First-principles data

Calculations on CsSn2Br5 (I4/mcm, #140) with HSEsol yield a volume of 33.8 Å³ per atom. In the lab, it shows a volume of 34.36 Å³/atom (diffraction).

Calculations on YGaN2 (P-4m2, #115) ((001) biaxial strain, ε = -3%) with PBEsol yield a lattice constant a of 3.355 Å, a lattice constant c of 5.016 Å, a density of 5.490 g/cm³, a mean distance to the nearest neighbour of 2.047 Å, a shortest distance from Ga to its first shell of neighbours of 1.996 Å and a longest distance from Ga to its first shell of neighbours of 1.996 Å.

With EAM (force field), we obtain for TaW2 (I4/mmm, #139) (using the TaNi2 cell parameters) (remark: doubtful: it relaxed to a cell whose proportions differ from the given one's by over 8%) a lowest optical phonon at the zone centre (negative if imaginary) of 227.2 cm⁻¹.

Calculations on AgIO3 (Pbca, #61) with r2SCAN+D4 yield a lowest optical vibration at Γ of 22 cm⁻¹, a highest vibration at Γ, with the longitudinal shift of 777 cm⁻¹ and a least principal static permittivity of 10.15.

With r2SCAN, we obtain for Pt7In (Fm-3m, #225) a volume of 15.7 Å³ per atom.

Calculations on MoCl2F (C2/m, #12) with r2SCAN+rVV10 yield a theoretical least direct gap of 2.13 eV.

Calculations on CaNbO2N (Pmc21) with r2SCAN yield a volume of 12.4 Å³ per atom.

With r2SCAN, we obtain for tetragonal WSi2 (I4/mmm, #139) a phonon-limited resistivity at 300 K along the best direction of 8.19 μΩ cm, a ratio of the highest to the lowest resistivity by direction of 1.46, a phonon-limited resistivity at 77 K by Ziman's formula in r2SCAN of 0.98 μΩ cm, a rise of the phonon-limited resistivity with temperature at 300 K in r2SCAN of 0.41 % per K, a Drude lifetime of the electrons at 300 K in r2SCAN of 63.8 fs and a plasma energy in r2SCAN of 2.72 eV. In the lab, it shows a plasma energy of 1.7 eV (in the basal plane, optical).